First-principles data

With rVV10, we obtain for BaGaAlSe4 (P4/nbm) (+1.5% biaxial strain in the (001) plane) a lowest optical phonon at the zone centre (negative if imaginary) of 31.01 cm⁻¹.
Calculations on ordered Hg0.8Zn0.2Se (R3m) with DFT (PBEsol) yield a lowest optical phonon at the zone centre (negative if imaginary) of 18.08 cm⁻¹ and a mean lattice thermal conductivity at 300 K with a single isotope of each element of 0.939 W/(m K).
Calculations on a-Ge29Te7S64 (at.%) with r2SCAN+rVV10 (remark: a learned potential made the glass) yield a mean Born charge (Ge) of 2.49 e, a mean Born charge (S) of -1.19 e and a mean Born charge (Te) of 0.45 e.
Calculations on Rb2BaOs2O7 (I4/mmm) with DFT (r2SCAN) yield a mean spins with what they induce (Os) of 2.38 μB.
Calculations on IrRuBaGe2 (I-4m2) with DFT (r2SCAN) yield a mean interband ε2 from 800 to 2500 nm of 14.
Calculations on Ta2As2P (Cm) with PET-OMat-S (machine-learned potential) yield a shear modulus (Hill average) of 53.82 GPa, a Young's modulus (Hill average) of 139.8 GPa, a Poisson's ratio (Hill average) of 0.298, a longitudinal speed of sound in a polycrystal of 4.370 km/s, a transverse speed of sound in a polycrystal of 2.342 km/s and an elastic Debye temperature of 295.1 K.
With DFT (r2SCAN), we obtain for a (1 0 1) slab of MoTi2C2 (C2/m) (MoTi2C2 termination above MoTi2C2) an outer atoms move out from slab middle (Mo) of -0.16 Å and an outer atoms move out from slab middle (C) of 0.12 Å.
With DFT (LDA), we obtain for Hf2WS5Te (P3m1) (remark: doubtful: it includes the strain energy of another functional's geometry) an energy of formation of -1.12 eV per atom.
With DFT (r2SCAN), we obtain for Al2Sc (P6_3/mmc) a unscreened plasma energy of free electrons of 4.06 eV, a least unscreened plasma energy over polarisations of 3.95 eV, a lowest plasmon of 15.09 eV, a plasmonic quality −ε1/ε2 at 633 nm of 0.02, a sunlight absorbed by an opaque piece of 40 % and a daylight through a 10 nm film of 18 %.
With r2SCAN+rVV10, we obtain for C5H22B11NSn (P-1) a mean Bader basin volume (N) of 12.0 Å³, a mean Bader basin volume (H) of 8.5 Å³, a mean Bader basin volume (Sn) of 22.5 Å³, a mean Bader basin volume (B) of 6.9 Å³ and a mean Bader basin volume (C) of 10.2 Å³.
Calculations on AlNbN2 (I4_1/amd) with r2SCAN+rVV10 yield an energy of formation of -1.19 eV per atom.
Calculations on a 2D form of SrH2S2 (bilayer, parallel stacking, H over Sr) with PET-OMAD-S+D3(BJ) (machine-learned potential) yield a binding energy of the two layers of 0.293 J/m².
With hybrid DFT (HSE06), we obtain for Zn4CaO5 (Cmc2_1) a theoretical least direct gap of 3.04 eV, a density of 4.94 g/cm³ and an energy above competing phases of 30 meV/atom.
With DFT (r2SCAN), we obtain for HfTiNb8 (Cmmm) a lowest optical phonon at the zone centre (negative if imaginary) of -33.04 cm⁻¹.
With r2SCAN+rVV10, we obtain for ThTe3 (P2_1/m) a rms displacement along one axis at 298 K (Th) of 0.100 Å and a rms displacement along one axis at 298 K (Te) of 0.123 Å.
With rVV10, we obtain for C18H18Cl2N2O2 (P-1) (-2% biaxial strain in the (010) plane) a volume of 9.6 Å³ per atom. In the lab, unstrained C18H18Cl2N2O2 (P-1) shows a volume of 10.47 Å³/atom (295 K, diffraction).